First-principles data

MgV2O6 (C2/m) was studied in optB86b-vdW (remark: doubtful: this method may have relaxed the cell to another structure than the given one), where its calculated smallest direct gap equals 2.751 eV.
Within PBEsol, CaB₂C₂ (I4/mcm) is found to have a calculated smallest direct gap of 0.746 eV.
Hf₂N₂O (I4/mmm) was studied in HSE06, where its calculated smallest direct gap equals 3.367 eV.
Within PBEsol, dilithium peroxide (P-6m2) is found to have a calculated smallest direct gap of 2.216 eV. Measurements on LiO (P63/mmc) find an optical gap of 3.0 eV (powder, 295 K, UV/Vis diffuse reflectance).
Within r²SCAN+SOC, Ba4SSe3 (Pmmm) is found to have a calculated smallest direct gap of 2.293 eV.
LaMoN₃ (Pmc2₁) was studied in r²SCANh, where its calculated smallest direct gap equals 2.423 eV.
Within RS-DDH, Sr₂OPo (P4/nmm) is found to have a calculated smallest direct gap of 2.959 eV.
Within PBE0, half-Heusler titanium cobalt antimonide (F-43m) is found to have a calculated smallest direct gap of 3.293 eV.